compound  symmetry  case  functional  result  experiment
monoclinic BiBrSe  P2_1/m, #11  +3.38% shear strain between [010] and [100]  HSE06+D3  calculated smallest direct gap 2.340 eV; energy relative to the unstrained cell 0.490 meV/atom; shear stress 0.141 GPa  BiBrSe (Pnma): smallest direct gap = 1.54 eV (film, room-temperature photoluminescence peak)
monoclinic Al2BaO6Pb  P2_1/c, #14  at 2.5 GPa  DFT (PBEsol)  calculated smallest direct gap 1.804 eV  -